Task: estimate the HSE06 result for Cs3B6H12Se4Br (P63mc).
Answer: calculated direct gap E_g^dir 5.66 eV and calculated E_g (with SOC) 5.52 eV

Q: What does r2SCAN give for a vacancy of O next to a vacancy of Sc in cubic Sc2O3 (Ia-3)?
A: The E(d = 3.68 Å) − E(nearest pair) for q = -1 (lowest found) is 1.46 eV, the E(d = 3.9 Å) − E(nearest pair) for q = -1 (lowest found) is 1.53 eV, the E(d = 4.16 Å) − E(nearest pair) for q = -1 (lowest found) is 1.65 eV, the E(d = 4.17 Å) − E(nearest pair) for q = -1 (lowest found) is 1.64 eV, the E(d = 4.18 Å) − E(nearest pair) for q = -1 (lowest found) is 1.29 eV and the E(d = 4.2 Å) − E(nearest pair) for q = -1 (lowest found) is 1.46 eV.

Task: estimate the HSE06 result for ZrRu2Si2 (I4/mmm) (remark: doubtful: it includes the strain energy of another functional's geometry).
Answer: formation enthalpy -1.0 eV atom⁻¹

Q: What does r2SCAN give for CeIr2Si2 (P4/nmm)?
A: The net spin moment is 0.0 μB per atom.

Q: What does BEEF-vdW give for Y4Hf2As5P (Cm)?
A: The mean density of states in a window of roughly ±0.4 eV centred on E_F is 0.290 states/eV per atom.

Q: What does HSE06 give for layered perovskite Ca3Ti2O7?
A: The calculated energy gap is 4.1 eV.
Experiment gives it a band gap of 3.94 eV (single crystal, 300 K, optical absorption).

Task: estimate the HSE06 result for ZrSn2Cl8 (C2/m).
Answer: calculated direct gap E_g^dir 3.42 eV, calculated E_g (with SOC) 3.24 eV and calculated minimum vertical band gap in the presence of SOC 3.41 eV

Q: What does PBEsol give for SrPtSb2 (Cmcm)?
A: The mean density of states in a window of roughly ±0.4 eV centred on E_F is 0.371 states/eV per atom.

Task: estimate the r2SCAN+rVV10 result for SrCa3Sb3 (P213).
Answer: modulus of rigidity (G) 19.6 GPa, modulus of elasticity 50.7 GPa, Poisson ratio 0.29, ρ 4.35 g cm⁻³, bulk modulus B 40.8 GPa and universal anisotropy index (5G_V/G_R + K_V/K_R − 6) 0.48

Task: estimate the PBEsol result for Sn2PbSi (C2/m).
Answer: formation enthalpy 0.2 eV atom⁻¹

Task: estimate the r2SCAN result for CsNbO3 (P21/c).
Answer: electron band mass 9.50 m₀

Task: estimate the r2SCAN result for Y4Fe2InGe4 (C2/m).
Answer: Drude plasma energy ħΩ_p 2.01 eV, Fermi-surface rms average of v_F 2.84 ×10⁵ m/s, ρ·λ 37.4 ×10⁻¹⁶ Ω m², ω_p,min 1.84 eV, Drude plasma energy (maximum over directions) 2.09 eV and figure of merit ρλ along the optimal transport axis 34.1 ×10⁻¹⁶ Ω m²

Q: What does r2SCAN give for Zr2MnIr4Si3 (P-4m2)?
A: The formation enthalpy is -0.9 eV atom⁻¹.

Task: estimate the r2SCAN+rVV10 result for Co(IO3)2·4H2O (P21/c).
Answer: I quadrupolar coupling magnitude 919 MHz and highest I NQR frequency 275 MHz

Q: What does r2SCAN+rVV10 give for K2Sc2PaSe6 (C2/m)?
A: The energy above the hull (EAH) is 7 meV atom⁻¹, the crystal binding energy relative to isolated atoms is 4.85 eV atom⁻¹, the ρ is 4.52 g cm⁻³ and the formation enthalpy with spin-orbit coupling is -1.814 eV atom⁻¹.

Task: estimate the r2SCAN result for Mn2FePd8 (C2/m).
Answer: elastic modulus c44 85.0 GPa, elastic modulus c55 40.2 GPa, elastic modulus c66 83.9 GPa, elastic modulus c15 -21.9 GPa, elastic modulus c25 3.1 GPa and elastic modulus c35 20.0 GPa